{"formula": "Mn2CoSn", "sg": "No. 216", "case": "at 10 GPa", "xc": "DFT-r2SCAN", "unit-cell parameter a [Å]": 6.066, "calculated density [g/cm3]": 8.556, "mean nearest-neighbor separation [Å]": 2.627, "distance from tin to the closest atom in its first coordination shell [Å]": 2.627, "maximum first-shell Sn–neighbour separation r_max [Å]": 2.627, "relative change in volume ΔV/V0 [%]": -6.689, "measured": "Mn2CoSn (F-43m) at ambient pressure: a = 6.059 Å (polycrystal, powder XRD)"}
{"formula": "europium(II,III) sulfide (Eu3S4)", "sg": "No. 220", "xc": "DFT-r2SCAN", "degree of transport spin polarisation [%]": 100}
{"formula": "EuPSe3", "sg": "No. 14", "xc": "r2SCAN+rVV10", "C46 [GPa]": -2.4}
{"formula": "Ba3LaAl8", "sg": "R3m", "xc": "DFT-r2SCAN", "remark": "metallic, and in good metals electrons carry most of the heat", "B/G ratio": 1.35, "longitudinal sound velocity [km s⁻¹]": 4.81, "transverse speed of sound [km s⁻¹]": 2.94, "Debye sound velocity vD [km s⁻¹]": 3.25, "Debye temperature TD [K]": 332, "minimum phonon thermal conductivity [W/(m·K)]": 0.70}